Computed values

AgBr$_{2}$ (silver bromide) (C2/m, no. 12) was studied in r2SCAN+rVV10, where its nearest neighbours (Ag–Br) equals 2.60 Å.
As measured, unstrained WSe2 (P63/mmc) has a thermal conductivity of 2.45 W/(m K) (along c, 295 K, time-domain thermoreflectance) and a thermal conductivity of 40 W/(m K) (in the basal plane, 295 K, time-domain thermoreflectance). Within rev-vdW-DF2, 2H-tungsten(IV) selenide (-1% axial strain in the [0001] direction) is found to have a lowest optical phonon at the zone centre (negative if imaginary) of 23.85 cm⁻¹, a mean lattice thermal conductivity at 300 K of 34.50 W/(m K), a lattice thermal conductivity across the c axis at 300 K of 50.24 W/(m K), a lattice thermal conductivity along the c axis at 300 K of 3.019 W/(m K) and a mean lattice thermal conductivity at 300 K with a single isotope of each element of 37.08 W/(m K).
monoclinic Cu$_{6}$Sn$_{5}$(100)/cubic Cu(110), fit 2 was studied in r2SCAN+rVV10, where its work of separation equals 2.50 J/m², its shortest distance across equals 2.44 Å and its contact potential equals 0.00225 eV.
As measured, CrH (P63/mmc) has a formation enthalpy of -6 kJ/mol (298 to 423 K). Within r2SCANh, anti-NiAs-type chromium(I) hydride is found to have a formation energy of 0.0 eV/atom.